[GGA-PBEsol] Cs2TlSb3 (P6_3/mmc): magnetic moment = 0.0 μB/atom
[derived from G0W0@r2SCAN (with r2SCAN's spin-orbit coupling added)] BiSCl (P3m1): calculated mismatch between 2.3 eV and the gap by G0W0 with spin-orbit coupling = 0.44 eV
[GGA-PBEsol] wurtzite CdTe: lowest optical phonon at the zone centre (negative if imaginary) = 27.06 cm⁻¹, mean lattice thermal conductivity at 300 K = 4.837 W/(m K), lattice thermal conductivity across the c axis at 300 K = 4.702 W/(m K), lattice thermal conductivity along the c axis at 300 K = 5.108 W/(m K), mean lattice thermal conductivity at 300 K with a single isotope of each element = 4.912 W/(m K) [experiment: CdTe (F-43m): thermal conductivity = 7.5 W/(m K) (300 K), thermal conductivity = 0.06 W/(cm K) (298 K, approximate value); CdTe (zincblende, F-43m): thermal conductivity = 0.0628 W/(cm K) (approximate)]
[r2SCAN+rVV10] PbMgCl6 (C2): density = 3.53 g/cm³, energy above competing phases = 42 meV/atom, cohesive energy = 2.99 eV/atom
[r²SCAN] MnCrF6 (P-1): volume = 12 Å³/atom
[r²SCAN] RhZr2Se6 (P-31m): formation energy = -1.1 eV/atom
[r2SCAN, from the Fermi surface] Sc2Mo2C3 (C2/m): mean plasma frequency = 3.39 eV
[r²SCAN] Y3GeC (Pm-3m): width of the hyperbolic range of photon energy = 0.00 eV, chroma C* = 6, lightness L* = 72, redness a* = -1, yellowness b* = 6, least plasma energy over polarisations = 3.44 eV
[GGA-PBE] U2Pt2AuSi (Cmcm): magnetic moment = 0.7 μB/atom
[LDA] ZrS2, ultrathin sheet, 2L, θ = 180°, S atop S: binding energy of the two layers = 0.112 J/m²
[r²SCAN] Sr2Cu3Au (P6/mmm): bulk modulus = 55 GPa
[GGA-PBE] Sn2O (P-3m1): volume = 21 Å³/atom
[GGA-PBE] fluorite-type PtGa2: lowest optical phonon at the zone centre (negative if imaginary) = 154.9 cm⁻¹
[r²SCAN] Sc3Ni3Al4 (Im-3m): volume = 16 Å³/atom
[HSE] Bi(CO3)F (Fdd2): volume = 22 Å³/atom
[an estimate of Ce³⁺'s light (PBEsol ΔSCF and a learned potential's force constants, scaled to measurement)] SrAl2S4 (Cccm): estimated energy of Ce³⁺'s 5d-4f emission = 3.06 eV
[r²SCAN] CaMgSn2N4 (R-3m): density = 6.12 g/cm³, energy above competing phases = 48 meV/atom, cohesive energy = 4.19 eV/atom
[GGA-PBEsol] ordered Al0.75Ga0.25As (P-43m): formation energy = -0.4 eV/atom
[r²SCAN] HfCrB4 (Cmmm): magnetic moment = 0.0 μB/atom
[PBE+D3(BJ)] NbSe2 (P63/mmc), sheet, 1 layer: cleavage energy = 0.6 J/m2
[r2SCAN with spin-orbit coupling] cubic Sb2O3: valley splitting of the valence edge in r2SCAN = 0.000 meV
[GW (G0W0@PBE)] oldhamite (CaS): calculated band gap = 4.0 eV [experiment: band gap = 4.41 eV]
[r²SCAN] CaFe2O4-type SrIn2O4: calculated band gap = 2.6 eV [experiment: optical gap = 3.8 eV (from a Tauc plot, at an unstated temperature, by diffuse reflectance, on a powder)]
[r²SCAN] NaAcTi2O6 (Amm2): magnetic moment = 0.0 μB/atom